Simulation summary

Ir<sub>2</sub>HfAl (I4/mmm, no. 139) by r²SCAN → reflectivity at 450 nm 48 %, reflectivity at 550 nm 47 %, reflectivity at 633 nm 58 %, reflectivity at 650 nm 59 %
C12H11BrN2O2S (P-1) by r2SCAN+rVV10 → energy above the ground-state hull 182 meV per atom, E<sub>coh</sub> 4.98 eV/atom, volumetric mass density 1.78 g/cm³
Cs2H2P2O7 (C2/c) by r²SCAN → mean atoms-in-molecules (AIM) basin volume for Cs 35.8 Å³, mean atoms-in-molecules (AIM) basin volume for H 1.3 Å³, mean atoms-in-molecules (AIM) basin volume for P 3.0 Å³, mean atoms-in-molecules (AIM) basin volume for O 17.9 Å³
Ta2Pb2CS2 (R-3m) by vdW-DF3-opt2 → net magnetization 0.00 μ_B/atom
β-selenium dioxide by HSE06+D3 → E<sub>form</sub> -0.65 eV/atom; vs expt.: SeO2 (P42/mbc): formation enthalpy = -225.4 kJ/mol, or -0.7787 eV/atom (298 K)
CoSb<sub>2</sub>F<sub>8</sub> (C2/m, no. 12) by r2SCAN+U+rVV10 shifted to the HSE06 gap → absorption threshold for vertical transitions at α = 1 μm⁻¹ 4.79 eV, calculated blueshift of the absorption onset from the bandgap 0.23 eV, absorption threshold for vertical transitions at α = 10 μm⁻¹ 5.53 eV, optical absorption coefficient for vertical transitions at a wavelength of 589 nm 0.00 per μm, ideal PCE at 0.5 μm absorber thickness (direct transitions only) 0.0 %
HgPb<sub>2</sub>Br<sub>4</sub> (C2/m, no. 12), (001) face, t<sub>film</sub> = 21.7 Å by HSE12s → calculated band-gap energy 2.48 eV
Hf<sub>2</sub>Ta<sub>3</sub>Ge<sub>4</sub> (P2<sub>1</sub>/c, no. 14) by r²SCAN → calculated band-gap energy 0.00 eV
Nb<sub>4</sub>C<sub>3</sub>O<sub>2</sub> (R-3m, no. 166) by r²SCAN → electrical resistivity of a square nanowire 8 nm wide at 300 K (r2SCAN) 107.6 μΩ-cm
ordered Mg<sub>0.25</sub>Hg<sub>0.25</sub>Cd<sub>0.5</sub>S (I-42m, no. 121) by r2SCAN + spin-orbit coupling → intrinsic S<sub>aa</sub>(900 K) -605 μV K⁻¹, Seebeck tensor component S<sub>cc</sub> at 900 K without doping -580 μV K⁻¹
Zr3Ru (P4/mmm), (102) surface by r²SCAN → work function 4.08 eV
ScGa<sub>2</sub>MoO<sub>6</sub> (C2/c, no. 15), at a temperature of 600 K by r2SCAN+U → a-axis lattice thermal conductivity 7.4 W m⁻¹ K⁻¹, lattice thermal conductivity along the b axis 8.9 W m⁻¹ K⁻¹, κ<sub>L</sub> along c 12 W m⁻¹ K⁻¹
KPt2Se3 (R-3m), holes by HSE06 + spin-orbit coupling → Seebeck coefficient at 600 K and a carrier concentration of 1e+18 cm⁻³ 682 μV K⁻¹, Seebeck coefficient at 600 K and a carrier concentration of 1e+19 cm⁻³ 484 μV K⁻¹, Seebeck coefficient at 600 K and a carrier concentration of 1e+20 cm⁻³ 289 μV K⁻¹, Seebeck coefficient at 600 K and a carrier concentration of 1e+21 cm⁻³ 115 μV K⁻¹
RbTaNb2O8 (C2/c) by r2SCAN+rVV10 → E<sub>form</sub> -2.90 eV/atom
Sr2Ga2SiO7 (P21) by r²SCAN → static k value 8.5
Y<sub>2</sub>OS<sub>2</sub> (Ibam, no. 72) by SevenNet-0 (machine-learned potential) → volume per atom 19.8 A^3/atom; vs expt.: Y2OS2 (P21/c): volume = 19.20 Å³/atom (293 K, diffraction)